[DFT (PBEsol)] O2 Sn1 (P4_2/mnm, #136), lattice parameters set to TiO2 values: calculated band-gap energy = 2.9 eV [measured: unstrained O2 Sn1 (rutile, P42/mnm): band gap = 3.8 eV (powder, UV-vis-NIR diffuse reflectance)]
[HSE06 hybrid DFT] Cs2PbCuF6 (Fm-3m): size of the largest magnetic moment inside any copper atomic sphere = 0.83 μB